{"compound": "KNaPuCl6", "space_group": "P-31c", "method": "r²SCAN+rVV10", "electron density of states mass [m_e]": 17, "effective density of conduction states at 300 K [per cm³]": 1.8e+21, "distance to the next conduction band of its spin [eV]": 0.00, "distance to the conduction bottom of the other spin [eV]": 1.02, "hole mass [m_e]": 9.9, "hole density of states mass [m_e]": 4.5}
{"compound": "dibarium pyrophosphate", "space_group": "P1", "method": "DFT (r2SCAN)", "elastic constant (C24) [GPa]": -6.7, "elastic constant (C25) [GPa]": 2.3, "elastic constant (C26) [GPa]": 14.1, "elastic constant (C34) [GPa]": -5.7, "elastic constant (C35) [GPa]": -2.9, "elastic constant (C36) [GPa]": -3.5}
{"compound": "Fe21Ga7O40", "space_group": "C2", "method": "r²SCAN+U", "formation energy [eV/atom]": -1.78}
{"compound": "BaSi6ON8", "space_group": "Imm2", "system": "O vacancy defect", "method": "r²SCAN with HSE06 band edges", "remark": "further charges may be stable", "zero phonon line (hole capture at charge -1) [eV]": 4.68, "relaxation energy (hole capture at charge -1) [eV]": 0.89, "mean phonon energy (hole capture at charge -1) [meV]": 85, "lower bound on the Huang Rhys factor (hole capture at charge -1)": 10.5, "classical barrier to nonradiative capture (hole capture at charge -1) [eV]": 4.02, "emission peak if radiative (hole capture at charge -1) [eV]": 3.79}
{"compound": "Sr3ZnBi", "space_group": "C2/m", "method": "r²SCAN+rVV10", "electrons per atom (filled shells, Zn 3d)": 10, "band centre from the Fermi level (filled shells, Zn 3d) [eV]": -7.27, "electrons per atom (filled shells, Bi 6s)": 1.9, "band centre from the Fermi level (filled shells, Bi 6s) [eV]": -10.41, "electrons per atom (filled shells, Bi 6p)": 4.9, "band centre from the Fermi level (filled shells, Bi 6p) [eV]": -1.86}
{"compound": "MoFe2B4", "space_group": "Immm", "method": "DFT (r2SCAN)", "volume [Å³/atom]": 8.4, "expt.": "volume 8.47 Å³/atom (diffraction)"}
{"compound": "ScRhCuAu", "space_group": "Pmmm", "method": "DFT (r2SCAN)", "field gradient Vzz (Sc) [×10²¹ V/m²]": -1.28, "field gradient's asymmetry (Sc)": 0.58, "quadrupole coupling size (Sc) [MHz]": 6.82, "highest NQR line (Sc) [MHz]": 1.41, "field gradient Vzz (Rh) [×10²¹ V/m²]": -9.76, "field gradient's asymmetry (Rh)": 0.44}
{"compound": "TiIr2Pd", "space_group": "P4/mmm", "method": "DFT (r2SCAN)", "interband ε2 (3 eV)": 32, "interband ε2 (5 eV)": 7.3}
{"compound": "Ca2Pd2Bi", "space_group": "Immm", "method": "DFT (r2SCAN)", "formation energy [eV/atom]": -0.79}
{"compound": "LaCo2Sb2", "space_group": "I4/mmm", "method": "DFT (r2SCAN)", "electrons per atom (filled shells, La 5d)": 2.3, "band centre from the Fermi level (filled shells, La 5d) [eV]": -2.55, "electrons per atom (filled shells, La 4f)": 0.2, "band centre from the Fermi level (filled shells, La 4f) [eV]": -1.60, "electrons per atom (filled shells, Co 3d)": 8.0, "band centre from the Fermi level (filled shells, Co 3d) [eV]": -1.80}
{"compound": "Ca5Au2Ge2", "space_group": "Cmce", "method": "DFT (r2SCAN)", "unscreened plasma energy of free electrons [eV]": 1.88, "lowest plasmon [eV]": 11.71, "sunlight absorbed by an opaque piece [%]": 52, "daylight through a 10 nm film [%]": 39, "width of hyperbolic range [eV]": 0.00, "mean interband ε2 from 800 to 2500 nm": 23}
{"compound": "Tl5Se2Cl", "space_group": "P4/ncc", "method": "r²SCAN+rVV10", "hole mass (in the ab plane) [m_e]": 0.37, "hole mass (along c) [m_e]": 0.16}